In experiments on CdSe (P63mc), the thermal conductivity is 9 W/(m K) (295 K).
Task: estimate the PET-OMat-S+D3(BJ) (machine-learned potential) result for cubic CdSe (F-43m, No. 216).
Answer: average lattice thermal conductivity at 300 K 8.756 W/mK and mean phonon thermal conductivity κ<sub>ph</sub> at 300 K, excluding phonon-isotope scattering 9.072 W/mK